First-principles data

When Na<sub>2</sub>O<sub>2</sub> (I4<sub>1</sub>/acd, No. 142) (ion: H, by: interstitial, directions: 3) is calculated with r2SCAN (on a learned potential's structures, which DFT didn't relax again where its forces were small, with any size correction from that potential's own relaxations), the migration barrier for interstitial H in all three directions is 0.52 eV.

When RuCoNb<sub>4</sub>Ta<sub>4</sub> (Cmmm, No. 65) is calculated with r2SCAN, the density is 12.40 g/cm³, the mean distance to the nearest neighbour is 2.764 Å, the lattice constant a is 4.556 Å, the lattice constant b is 16.21 Å, the lattice constant c is 4.554 Å and the mean distance from Ru to its 8 nearest neighbours is 2.746 Å.

We ran r2SCAN on RhMn<sub>2</sub>V<sub>3</sub> (P4/mmm, No. 123) and found that its reflectance (450 nm) is 48 %, its reflectance (550 nm) is 53 %, its reflectance (633 nm) is 55 % and its reflectance (650 nm) is 56 %.

When conduction-band electrons in CuAg<sub>3</sub>S<sub>2</sub> (I4<sub>1</sub>/a, No. 88) is calculated with HSE06 + spin-orbit coupling, the Seebeck coefficient at 300 K (doping 1e+18 per cm³) is -401 μV/K, the Seebeck coefficient at 300 K (doping 1e+19 per cm³) is -220 μV/K, the Seebeck coefficient at 300 K (doping 1e+20 per cm³) is -118 μV/K and the Seebeck coefficient at 300 K (doping 1e+21 per cm³) is -30 μV/K.

We ran r2SCAN on BeLiB (P2<sub>1</sub>/m, No. 11) and found that its resistivity at 300 K of a square wire 8 nm wide in r2SCAN, with any correction for spin-orbit coupling is 25.6 μΩ cm, its Drude lifetime of the electrons at 300 K in r2SCAN, with any correction for spin-orbit coupling is 23.2 fs, its phonon-limited resistivity at 77 K by Ziman's formula in r2SCAN, with any correction for spin-orbit coupling is 0.53 μΩ cm, its plasma energy in r2SCAN, with any correction for spin-orbit coupling is 4.08 eV, its rise of the phonon-limited resistivity with temperature at 300 K in r2SCAN, with any correction for spin-orbit coupling is 0.504 % per K and its ratio of the highest to the lowest resistivity by direction is 1.34.

When CuTl<sub>2</sub>Cl<sub>3</sub>F (Immm, No. 71) is calculated with r2SCAN+U, the net moment is 0.00 μB/atom.

When LiRuCl6 (P-1) is calculated with PBEsol, the bulk modulus is 20 GPa.

We ran r2SCAN + spin-orbit coupling on HgKCsCl<sub>4</sub> (P2<sub>1</sub>/m, No. 11) and found that its r2SCAN gap with the coupling is 3.30 eV.

When C<sub>2</sub>H<sub>6</sub>Se<sub>2</sub> (P2<sub>1</sub>2<sub>1</sub>2<sub>1</sub>, No. 19) is calculated with r2SCAN+D3(BJ) (remark: doubtful), the mean electron mass is 1.24 m_e.

We ran r2SCAN on Sn<sub>2</sub>Au<sub>3</sub>Ni<sub>3</sub> (Pm, No. 6) (+1.6% biaxial strain parallel to (001), zero out-of-plane strain) and found that its calculated band gap is 0.00 eV.

When W5Al (Cmmm) is calculated with r2SCAN, the permittivity at 633 nm (ε1) is 8.3 and the permittivity at 633 nm (ε2) is 35.

When MgHg<sub>3</sub>SeTe<sub>3</sub> (Pmm2, No. 25) is calculated with MN15, the calculated smallest direct gap is 1.443 eV.

We ran r2SCAN+U+rVV10 on CrOF (Pmmn, No. 59) and found that its Neel temperature is 105 K, its mean field temperature is 158 K, its Curie Weiss temperature is 151 K, its magnon bandwidth is 44 meV, its fastest magnon speed is 1.7 km/s and its slowest magnon speed is 0.50 km/s.

We ran r2SCAN with HSE06 band edges on a Sn-on-Mg antisite in ilmenite-type SnMgO<sub>3</sub> (at the allowed chemical potentials that minimize its formation energy) (remark: further charges may be stable) and found that its formation energy with Fermi level at valence band top (charge +2) is -5.75 eV.

When Sr<sub>10</sub>As<sub>4</sub>O<sub>3</sub> (I4/mmm, No. 139) is calculated with r2SCAN+rVV10, the shear modulus is 27.5 GPa, the Young's modulus is 69.4 GPa, the Poisson ratio is 0.26, the density is 4.65 g/cm³, the hydrostatic bulk modulus is 48.6 GPa and the universal anisotropy index is 0.04.

When KVO<sub>2</sub>(IO<sub>3</sub>)<sub>2</sub>·H<sub>2</sub>O (P2<sub>1</sub>2<sub>1</sub>2<sub>1</sub>, No. 19) is calculated with r2SCAN, the quadrupole coupling size (V) is 8.55 MHz and the highest NQR line (V) is 1.73 MHz.

When Zr<sub>2</sub>Ge (I4/mcm, No. 140) (compare: mixture) is calculated with PBEsol, the volume in PBEsol is 19.43 Å³ per atom and the formation energy in PBEsol is -0.809 eV per atom.

We ran r2SCAN on CaScSn6 (P4/mmm) and found that its quadrupole coupling size (Sc) is 3.66 MHz and its highest NQR line (Sc) is 0.784 MHz.

We ran PBEsol+DMFT at 600 K with a fixed double counting on TiMo6S8 (R-3) (double counting: fixed, bands: pbesol, kelvin: 600) and found that its magnetic ions' share of the states at the poorer edge of the gap by DMFT, taken as 0 if there is no gap or a wide band sets it is 0.00 %.

We ran r2SCAN+rVV10 on Hf<sub>0.3</sub>Zr<sub>0.25</sub>Ti<sub>0.23</sub>Al<sub>0.22</sub>O<sub>x</sub> glass (remark: a learned potential made the glass) and found that its harmonic heat capacity (500 K) is 0.516 J/(g K) and its harmonic heat capacity (600 K) is 0.536 J/(g K).

We ran r2SCAN on Au<sub>2</sub>PdMg<sub>4</sub>Li (R-3m, No. 166) and found that its states at Fermi level with spin-orbit coupling is 0.29 per eV per atom.

When NbSe<sub>4</sub> (P4/mcc, No. 124) is calculated with r2SCAN, the volume is 22.8 Å³/atom.

We ran PBEsol on RhReHf<sub>2</sub> (P4/mmm, No. 123) and found that its volume is 16.9 Å³/atom.

When Re<sub>4</sub>MgSc<sub>5</sub> (P4/mmm, No. 123) is calculated with PBEsol, the density is 9.16 g/cm³ and the states at Fermi level is 1.12 per eV per atom.

When C<sub>4</sub>H<sub>4</sub>O<sub>4</sub>Pb (P2<sub>1</sub>/c, No. 14) is calculated with r2SCAN+rVV10, the energy above hull is 100 meV/atom, the cohesive energy is 5.00 eV/atom, the density is 3.98 g/cm³ and the formation energy with spin-orbit coupling is -0.767 eV/atom.

We ran PBEsol on 1T-SnSe<sub>2</sub> and found that its energy of formation is -0.34 eV/atom. Measurements on SnSe2 (P-3m1) find a formation enthalpy of -124.7 kJ/mol (298 K).

When USc<sub>2</sub>O<sub>6</sub> (P4<sub>2</sub>/mnm, No. 136) is calculated with r2SCAN, the field gradient Vzz (Sc) is -2.51 ×10²¹ V/m², the field gradient's asymmetry (Sc) is 0.67, the quadrupole coupling size (Sc) is 13.3 MHz, the highest NQR line (Sc) is 2.72 MHz, the field gradient Vzz (U) is 53.4 ×10²¹ V/m² and the field gradient's asymmetry (U) is 0.64.

We ran r2SCAN on Ca3PbH2 (Cmcm) and found that its mean on site force constant (Ca) is 76 N/m, its mean on site force constant (Pb) is 54 N/m and its mean on site force constant (H) is 57 N/m.

When Pt<sub>9</sub>NiMn<sub>2</sub> (P-3m1, No. 164) (biaxially strained by +0.8% in the (0001) plane) is calculated with r2SCAN, the density of states within about 0.4 eV of the Fermi level is 0.818 states/eV per atom, the spin polarisation near the Fermi level is -9.27 %, the largest spin moment on one atom is 4.147 μB, the energy relative to the unstrained cell is 2.399 meV/atom and the mean in-plane stress, positive in tension is 3.043 GPa.

We ran MN12-SX on 6H-ZnS (uniaxial ε_[11-20] = +3%, ε<sub>⊥</sub> = 0) and found that its calculated band gap is 2.96 eV. Experiment gives unstrained ZnS (6H, P63mc) a band gap of 3.84 eV.

When SnInBiO<sub>6</sub> (P4<sub>2</sub>nm, No. 102) is calculated with r2SCAN, the bulk modulus is 175 GPa.

When C<sub>10</sub>H<sub>8</sub>Br<sub>2</sub>Fe (P2<sub>1</sub>, No. 4) (pressure: 1 GPa) is calculated with r2SCAN+D3(BJ), the lattice constant a is 6.037 Å, the lattice constant b is 9.808 Å, the lattice constant c is 7.633 Å, the density is 2.556 g/cm³, the mean distance to the nearest neighbour is 1.231 Å and the shortest distance from Br to its first shell of neighbours is 1.878 Å. Measurements on C10H8Br2Fe (P21) find a = 6.229, b = 10.024, c = 7.835 Å (single crystal, 100 K, single-crystal X-ray diffraction, on the paper's own axes).